DFT results

Ba2Cr7O14 (space group R-3m) by r²SCAN+U → atomic volume 11.6 A^3/atom [observed: volume 11.13 Å³/atom (diffraction)]
TiPt2O6 (space group Pmn21) by r²SCAN+U → atomic volume 10.7 A^3/atom
Rb2Ge2S5 (space group C2/c) by r²SCAN+rVV10 → atomic volume 28.4 A^3/atom
Ru3ZrB (space group Pm-3m) by MS2 → atomic volume 13.7 A^3/atom